Simulation summary

hexagonal FeGe [P6/mmm] by rVV10 => m_spin(Fe) 1.50 Bohr magnetons; vs lab value: ordered moment 1.7 μB (for Fe, roughly)
tetragonal Fe2As [P4/nmm] by vdW-DF2 => m_spin(Fe) 2.66 Bohr magnetons; vs lab value: ordered moment 2.05 μB (Cu2Sb type, for Fe, M(II) site)